InAl2Ge2 (#164) by DFT-r2SCAN -> energy above hull (E_hull) 52 meV atom⁻¹, crystal binding energy relative to isolated atoms 3.42 eV/atom, DOS at the Fermi level 0.34 per eV per atom, unrenormalised electronic heat capacity coefficient 4.05 mJ/(mol K²), D_calc 4.88 g cm⁻³
ScAu2Al (#194) by DFT-r2SCAN -> energy above hull (E_hull) 9 meV atom⁻¹, crystal binding energy relative to isolated atoms 4.37 eV/atom, DOS at the Fermi level 0.50 per eV per atom, unrenormalised electronic heat capacity coefficient 4.68 mJ/(mol K²), D_calc 10.57 g cm⁻³, formation energy with SOC -0.792 eV/atom [experiment: ScAu2Al (Fm-3m): Sommerfeld coefficient 10 mJ/(mol K²) (roughly, below about 0.9 K, from the heat capacity, on a polycrystal)]
IrCo (P-6m2), (11-20) surface, 5.3 Å film by PBEsol+DMFT -> Sommerfeld coefficient γ 44.64 mJ/(mol K²)
Li2RuO3 (#71) by PBEsol+DMFT -> Sommerfeld coefficient γ 25.008 mJ/(mol K²)
Ac2CuRuO6 (I4/m) by r²SCAN+U -> energy above hull (E_hull) 0.0 meV atom⁻¹, DOS at the Fermi level 0.05 per eV per atom, unrenormalised electronic heat capacity coefficient 1.1 mJ/(mol K²), D_calc 9.17 g cm⁻³, formation energy with SOC -2.468 eV/atom
Y3CuGe3 (#12) by DFT-r2SCAN -> energy above hull (E_hull) 32 meV atom⁻¹, crystal binding energy relative to isolated atoms 4.84 eV/atom, DOS at the Fermi level 0.34 per eV per atom, unrenormalised electronic heat capacity coefficient 5.53 mJ/(mol K²), D_calc 6.21 g cm⁻³
Zr6AlCrO2 (Amm2), at 4 GPa by PBEsol+DMFT -> Sommerfeld coefficient γ 18.44 mJ/(mol K²)
PdPt2Bi2 (#166) by DFT-r2SCAN -> energy above hull (E_hull) 14 meV atom⁻¹, crystal binding energy relative to isolated atoms 4.24 eV/atom, DOS at the Fermi level 0.38 per eV per atom, unrenormalised electronic heat capacity coefficient 4.50 mJ/(mol K²), D_calc 14.21 g cm⁻³, formation energy with SOC -0.141 eV/atom
Y2Ni4IrAs3 (#115) by DFT-r2SCAN -> energy above hull (E_hull) 113 meV atom⁻¹, crystal binding energy relative to isolated atoms 4.97 eV/atom, DOS at the Fermi level 0.77 per eV per atom, unrenormalised electronic heat capacity coefficient 18.2 mJ/(mol K²), D_calc 8.79 g cm⁻³, formation energy with SOC -0.715 eV/atom
Ti7Al (#225) by DFT-r2SCAN -> energy above hull (E_hull) 89 meV atom⁻¹, crystal binding energy relative to isolated atoms 4.61 eV/atom, DOS at the Fermi level 1.14 per eV per atom, unrenormalised electronic heat capacity coefficient 21.52 mJ/(mol K²), D_calc 4.39 g cm⁻³
Sn4SbP2 (#166) by r²SCAN+rVV10 -> energy above hull (E_hull) 49 meV atom⁻¹, crystal binding energy relative to isolated atoms 3.39 eV/atom, DOS at the Fermi level 0.26 per eV per atom, unrenormalised electronic heat capacity coefficient 4.27 mJ/(mol K²), D_calc 6.27 g cm⁻³, formation energy with SOC 0.013 eV/atom
Y4Ag2In5 (#10) by DFT-r2SCAN -> energy above hull (E_hull) 71 meV atom⁻¹, crystal binding energy relative to isolated atoms 3.60 eV/atom, DOS at the Fermi level 0.69 per eV per atom, unrenormalised electronic heat capacity coefficient 17.8 mJ/(mol K²), D_calc 6.92 g cm⁻³
L12 Pd3Sn (#221) by DFT-r2SCAN -> mean coefficient of linear thermal expansion at T = 300 K 13.49 ×10⁻⁶ K⁻¹, thermodynamic Grüneisen parameter γth at 300 K 2.741, constant-pressure heat capacity at 300 K 99.60 J/(mol K), entropy at 298.15 K 155.80 J/(mol K) [experiment: linear thermal expansion coefficient 12.8 10⁻⁶/K (293 K)]
VMn (#221) by DFT-r2SCAN -> S_vib at 50 K 1.6 J/(mol K), S_vib at 100 K 10.8 J/(mol K), S_vib at 200 K 33.6 J/(mol K), S_vib at 298 K 50.8 J/(mol K), S_vib at 600 K 83.8 J/(mol K), S_vib at 1000 K 109.0 J/(mol K)
Pd6Sn2Te (#189) by DFT-r2SCAN -> energy above hull (E_hull) 66 meV atom⁻¹, crystal binding energy relative to isolated atoms 4.13 eV/atom, DOS at the Fermi level 0.33 per eV per atom, unrenormalised electronic heat capacity coefficient 7.02 mJ/(mol K²), D_calc 10.69 g cm⁻³, formation energy with SOC -0.411 eV/atom
Rb3K3SrI8 (#166) by r²SCAN+rVV10 -> constant-volume heat capacity (Cv, 50 K) 261 J/(mol K), constant-volume heat capacity (Cv, 100 K) 338 J/(mol K), constant-volume heat capacity (Cv, 200 K) 364 J/(mol K), constant-volume heat capacity (Cv, 298 K) 369 J/(mol K), constant-volume heat capacity (Cv, 600 K) 374 J/(mol K), constant-volume heat capacity (Cv, 1000 K) 374 J/(mol K)
CeCoSnH2 (#194) by DFT-r2SCAN -> energy above hull (E_hull) 46 meV atom⁻¹, crystal binding energy relative to isolated atoms 3.80 eV/atom, DOS at the Fermi level 0.74 per eV per atom, unrenormalised electronic heat capacity coefficient 8.70 mJ/(mol K²), D_calc 7.54 g cm⁻³, formation energy with SOC -0.474 eV/atom
PdPt3Au (#12) by DFT-r2SCAN -> energy above hull (E_hull) 79 meV atom⁻¹, crystal binding energy relative to isolated atoms 4.88 eV/atom, DOS at the Fermi level 1.05 per eV per atom, unrenormalised electronic heat capacity coefficient 12.45 mJ/(mol K²), D_calc 18.7 g cm⁻³, formation energy with SOC 0.034 eV/atom
ordered Ba0.5Sr0.5ZnOTe (#156) by DFT-r2SCAN -> constant-volume heat capacity (Cv, 50 K) 36.0 J/(mol K), constant-volume heat capacity (Cv, 100 K) 64.4 J/(mol K), constant-volume heat capacity (Cv, 200 K) 84.8 J/(mol K), constant-volume heat capacity (Cv, 298 K) 92.0 J/(mol K), constant-volume heat capacity (Cv, 600 K) 97.6 J/(mol K), constant-volume heat capacity (Cv, 1000 K) 98.8 J/(mol K)
Co3In2O8 (#12) by DFT-r2SCAN -> energy above hull (E_hull) 7 meV atom⁻¹, crystal binding energy relative to isolated atoms 4.68 eV/atom, DOS at the Fermi level 0.25 per eV per atom, unrenormalised electronic heat capacity coefficient 7.5 mJ/(mol K²), D_calc 6.58 g cm⁻³
amorphous Sb17As13Te70 by r²SCAN+rVV10 (remark: a learned potential made the glass) -> vibrational entropy S_vib at 300 K 6.03 k_B per atom, zero-point energy (ZPE) 17.5 meV atom⁻¹
Nb2PtSe6 (#12) by r²SCAN+rVV10 -> energy above hull (E_hull) 78 meV atom⁻¹, crystal binding energy relative to isolated atoms 4.73 eV/atom, DOS at the Fermi level 0.34 per eV per atom, unrenormalised electronic heat capacity coefficient 7.29 mJ/(mol K²), D_calc 7.09 g cm⁻³, formation energy with SOC -0.740 eV/atom
HfZrPt4Zn2 (P4/mmm) by DFT-r2SCAN -> energy above hull (E_hull) 25 meV atom⁻¹, crystal binding energy relative to isolated atoms 5.67 eV/atom, DOS at the Fermi level 0.12 per eV per atom, unrenormalised electronic heat capacity coefficient 2.32 mJ/(mol K²), D_calc 15.3 g cm⁻³, formation energy with SOC -0.943 eV/atom
ScPtSn (#189) by DFT-r2SCAN -> energy above hull (E_hull) 36 meV atom⁻¹, crystal binding energy relative to isolated atoms 5.39 eV/atom, DOS at the Fermi level 0.32 per eV per atom, unrenormalised electronic heat capacity coefficient 2.25 mJ/(mol K²), D_calc 10.17 g cm⁻³, formation energy with SOC -1.059 eV/atom
AgNiNpO6 (P-31c) by r²SCAN+U -> energy above hull (E_hull) 136 meV atom⁻¹, DOS at the Fermi level 0.30 per eV per atom, unrenormalised electronic heat capacity coefficient 6.30 mJ/(mol K²), D_calc 7.56 g cm⁻³, formation energy with SOC -1.628 eV/atom
Ag3SiTe4 (#121) by r²SCAN, harmonic, at constant volume -> harmonic heat capacity CV at 298 K (r2SCAN) 192.0 J/(mol K)
CoNi3Pt4 (#139) by PBEsol+DMFT -> Sommerfeld coefficient γ 73.136 mJ/(mol K²)
Ba2PtAg3 (#69) by DFT-r2SCAN -> energy above hull (E_hull) 32 meV atom⁻¹, crystal binding energy relative to isolated atoms 3.48 eV/atom, DOS at the Fermi level 0.36 per eV per atom, unrenormalised electronic heat capacity coefficient 5.10 mJ/(mol K²), D_calc 7.73 g cm⁻³, formation energy with SOC -0.397 eV/atom
alpha-VTeO4 (P21/c) by r²SCAN+U+rVV10 -> constant-volume heat capacity (Cv, 50 K) 18.6 J/(mol K), constant-volume heat capacity (Cv, 100 K) 46.8 J/(mol K), constant-volume heat capacity (Cv, 200 K) 87.0 J/(mol K), constant-volume heat capacity (Cv, 298 K) 109.8 J/(mol K), constant-volume heat capacity (Cv, 600 K) 136.2 J/(mol K), constant-volume heat capacity (Cv, 1000 K) 144.6 J/(mol K)
Sr2CuO3 (#71) by PBEsol+DMFT -> Sommerfeld coefficient γ 2.772 mJ/(mol K²)
ZnNiMnF6 (P-31c) by r²SCAN+U -> S_vib at 50 K 12.6 J/(mol K), S_vib at 100 K 53.1 J/(mol K), S_vib at 200 K 142.2 J/(mol K), S_vib at 298 K 214.2 J/(mol K), S_vib at 600 K 359.1 J/(mol K), S_vib at 1000 K 470.7 J/(mol K)
Ca2PdIn8 (#123) by DFT-r2SCAN -> energy above hull (E_hull) 19 meV atom⁻¹, crystal binding energy relative to isolated atoms 2.94 eV/atom, DOS at the Fermi level 0.39 per eV per atom, unrenormalised electronic heat capacity coefficient 10.2 mJ/(mol K²), D_calc 6.83 g cm⁻³